DFT results

With GGA-PBEsol, we obtain for antifluorite dirubidium sulfide in Fm$\bar{3}$m (uniaxially strained by +1.5% along [001]) a Hill-averaged shear modulus G$_{H}$ of 8.04 GPa, a VRH-averaged elastic modulus E of 20.96 GPa, an elastic strain energy of 0.336 meV per atom, a uniaxial stress (+ tensile, − compressive) of 0.390 GPa and a Poisson's ratio (Hill) of 0.303.
With r2SCAN+rVV10, we obtain for tellurium in Pm$\bar{3}$m a total magnetic moment per atom of 0.0 μB per atom.
With r2SCAN meta-GGA, we obtain for K2TlAsOS2 in Cm an atomic volume of 27 Å^3/atom.
With r2SCAN meta-GGA, we obtain for KAg$_{3}$F$_{4}$ in Pm$\bar{3}$m a calculated density of 5.82 g cm⁻³ and a cohesion energy of 3.19 eV atom⁻¹.
With rSCAN, we obtain for carobbiite (potassium fluoride) an atomic volume of 18 Å^3/atom. In the lab, it shows a volume of 19.11 Å³/atom (diffraction).
Calculations on CsCl-type CoSi in Pm-3m with r2SCAN meta-GGA yield a highest magnetic moment on any atom of 0.97 μB, a μ_0M_s of 0.51 T, an abs(P(E$_{F}$)) of 41 % and an E(lowest non-FM order) − E(FM) of 61 meV per magnetic atom.
With MACE-MPA-0 (machine-learned potential), we obtain for Ga$_{3}$AlN$_{2}$As$_{2}$ in Cmm2 (+1% biaxial strain parallel to (001)) (remark: doubtful: it relaxed to a cell whose proportions differ from the given one's by over 8%) an elastic strain energy of 0.842 meV per atom and a mean biaxial stress (tension positive) of 0.803 GPa.
With PBE0@PBE, we obtain for ordered Ga$_{0.5}$Al$_{0.5}$N in P4/mmm (uniaxially strained by +0.75% along [110]) a calculated lowest direct bandgap of 4.046 eV.
Calculations on MnFeO$_{3}$ in R3 with r2SCAN meta-GGA yield a total magnetic moment per atom of 0.2 μB per atom.
Calculations on Ba2YSc3O8 in P4/mmm with GGA-PBE yield a formation energy of -3.3 eV atom⁻¹.
Calculations on rock salt burnt lime (under an applied pressure of 10 GPa) with r2SCAN meta-GGA yield a calculated bandgap of 4.2 eV. Experimentally, CaO (rocksalt, Fm-3m) at ambient pressure has a band gap of 6.9 eV.
Calculations on WNiB2 in Pnma (element: Ni) with r2SCAN, harmonic yield a 1D u$_{rms}$(Ni) at 298 K (r2SCAN) of 0.055 Å.
Calculations on SrCu$_{2}$Se$_{2}$ in I4/mmm with DFT-LDA (remark: doubtful) yield an orientationally averaged effective hole mass (harmonic average) of 0.984 m_e.
Calculations on KCuCoS$_{2}$ in Cccm with r2SCAN meta-GGA yield an atomic volume of 20 Å^3/atom.
With rigid-ion Morse (force field), we obtain for scandium orthoaluminate in C2/m an atomic volume of 11 Å^3/atom. Experiment gives ScAlO3 (Pnma) a volume of 9.30 Å³/atom (283 K, diffraction).
Calculations on body-centered cubic vanadium metal (under an applied pressure of 12 GPa) with r2SCAN meta-GGA yield an electron mean free path λ (300 K) of 1.574 nm.